First-principles data

Task: estimate the HSE result for Li2SO4·H2O (P2_1).
Answer: computed least direct gap 7.85 eV

Q: What does r²SCAN give for ZrSc2Cl4 (P2_1/m)?
A: The density is 3.06 g/cm³ and the cohesive energy is 4.59 eV/atom.

Q: What does a learned potential, quasi-harmonic to first order, on a structure that the potential relaxed and DFT didn't give for ZnPd5Mg2B2 (P4/mbm)?
A: The mean linear thermal expansion at 300 K by a learned potential is 13.1 10⁻⁶/K, the mean linear thermal expansion from 300 to 1000 K by a learned potential is 14.0 10⁻⁶/K, the mean Grüneisen parameter at 300 K by a learned potential is 2.10, the thermal pressure coefficient at 300 K by a learned potential is 5.88 MPa/K, the thermal expansion along a at 300 K by a learned potential is 17.1 10⁻⁶/K and the thermal expansion along b at 300 K by a learned potential is 17.1 10⁻⁶/K.

Q: What does EAM (force field) give for Mo3Ag (Pm-3m)?
A: The lowest optical phonon at the zone centre (negative if imaginary) is 130.8 cm⁻¹.

Q: What does PET-OMat-S (machine-learned potential) give for Al2RuNi (P4/mmm)?
A: The shear modulus (Hill average) is 96.66 GPa, the Young's modulus (Hill average) is 243.9 GPa, the elastic constant C11 is 265.6 GPa, the elastic constant C12 is 124.4 GPa, the elastic constant C13 is 114.4 GPa and the elastic constant C33 is 296.9 GPa.

Q: What does r²SCAN give for Cr3Zn2C (P-3m1)?
A: The largest atomic moment is 3.40 μB, the magnetisation is 0.00 T, the size of the spin polarisation at Fermi level is 0.0 % and the lead of parallel spins over the best other order is -197 meV per magnetic atom.

Q: What does PET-MAD-S 1.6 (machine-learned potential) give for Li2GeN2 (I4/mmm)?
A: The lowest optical phonon at the zone centre (negative if imaginary) is 187.1 cm⁻¹.

Task: estimate the r2SCAN+rVV10 result for BiPb2Tl (P4/mmm).
Answer: volume 30.7 Å³ per atom

Task: estimate the GGA-PBEsol result for CaF2 (Fm-3m).
Answer: lowest optical phonon at the zone centre (negative if imaginary) 252.9 cm⁻¹, mean lattice thermal conductivity at 300 K 9.393 W/(m K) and mean lattice thermal conductivity at 300 K with a single isotope of each element 9.439 W/(m K)
In the lab, CaF2 (Fm-3m) shows a thermal conductivity of 9.7 W/(m K) (fluorite, 300 K).

Task: estimate the r²SCAN result for KRa2CuO4 (I4/mmm).
Answer: density 7.13 g/cm³ and cohesive energy 4.27 eV/atom

Task: estimate the r²SCAN result for NbBiS2 (P6_3/mmc).
Answer: density 6.94 g/cm³ and states at Fermi level 0.17 per eV per atom

Task: estimate the GGA-PBE result for ZnGeN2 (P3m1).
Answer: lowest optical phonon at the zone centre (negative if imaginary) 117.5 cm⁻¹

Q: What does HSE give for 2H-ScCuO2 (P6_3/mmc)?
A: The computed smallest direct gap is 3.763 eV.
In experiments on ScCuO2 (3-layer polytype, R-3m), the optical gap is 3.88 eV (powder, UV-vis absorption spectra).

Task: estimate the r2SCAN+rVV10 result for MnSe (P-3m1).
Answer: density 4.59 g/cm³, energy above competing phases 66 meV/atom and cohesive energy 3.95 eV/atom
Experimentally, MnSe (Fm-3m) has a cohesive energy of 680 kJ/mol, or 3.52 eV per atom (heats of formation). Experimentally, MnSe (cubic, Fm-3m) has a density of 5.45 g/cm³ (298 K).

Q: What does r²SCAN give for Heusler AlRu2Ti (same cell size and shape as WRu2Al)?
A: The density of states within about 0.2 eV of the Fermi level is 0.868 states/eV per atom, the mean Fermi velocity is 3.379 10⁵ m/s, the Drude plasma energy (mean over directions) is 4.739 eV and the resistivity times mean free path, ρλ (mean over directions) is 8.540 10⁻¹⁶ Ω m².

Q: What does r2SCAN+U give for PdFeRbF6 (P4_2/mmc)?
A: The density is 4.30 g/cm³ and the energy above competing phases is 34 meV/atom.

Q: What does GGA-PBEsol give for 3R-CuYO2?
A: The density is 5.087 g/cm³, the mean distance to the nearest neighbour is 1.920 Å, the lattice constant a is 3.512 Å, the lattice constant c is 16.91 Å and the mean distance from the Y site to its 6 nearest neighbours is 2.267 Å.
As measured, it has a = 3.53, c = 17.13 Å (3-layer polytype, powder).

Task: estimate the r²SCAN result for TiAlCsO4 (Imm2).
Answer: density 3.50 g/cm³ and cohesive energy 5.96 eV/atom

Task: estimate the r2SCAN+U result for FeMgO2 (C2/m).
Answer: density 4.73 g/cm³ and energy above competing phases 18 meV/atom

Task: estimate the rev-vdW-DF2 result for Hg3S3O4 (R3m).
Answer: density 5.31 g/cm³ and energy above competing phases 23 meV/atom

Q: What does r2SCAN+rVV10 give for IF7 (Pmn21)?
A: The density is 3.93 g/cm³ and the cohesive energy is 2.43 eV/atom.
Experimentally, IF7 (I, orthorhombic, Aea2) has a density of 3.62 g/cm³ (128 K).

Q: What does r2SCAN+U give for NiRb3F5 (P4/mmm)?
A: The density is 4.26 g/cm³ and the energy above competing phases is 2 meV/atom.

Task: estimate the HSE06@PBE result for ZnSr2N2 (I4/mmm) (biaxial ε∥ = -1%, (100) plane).
Answer: computed smallest direct gap 1.772 eV

Task: estimate the HSE result for AgPtO3 (Cmmm).
Answer: density 9.80 g/cm³ and energy above competing phases 71 meV/atom

Task: estimate the rev-vdW-DF2 result for BiInS3 (R3m).
Answer: computed band gap 0.98 eV
As measured, BiInS3 (Pnma) has a band gap of 1.3 eV (film, 500 nm, optical absorption).

Q: What does SCAN give for Ba3Al2Si2 (Immm) (remark: doubtful: it includes the strain energy of another functional's geometry)?
A: The formation energy is -0.44 eV per atom.

Q: What does r²SCAN give for Fe3La2Ca3O12 (P-1)?
A: The magnetic moment is 0.00 μB per atom.

Task: estimate the rev-vdW-DF2 result for LuOF (P4/nmm).
Answer: formation energy -3.93 eV per atom

Task: estimate the GGA-PBEsol result for Be2HgS3 (P3m1).
Answer: volume 17.4 Å³ per atom

Task: estimate the r²SCAN result for LuPaO4 (I41/amd).
Answer: magnetic moment 0.00 μB per atom

Task: estimate the r2SCAN, for the best-conducting or the mean polarisation result for NaHg (Cmcm).
Answer: energy of the lowest plasmon for the best-conducting or the mean polarisation 2.49 eV

Q: What does r2SCAN+rVV10 give for Li3AlCl6 (R3)?
A: The magnetic moment is 0.00 μB per atom.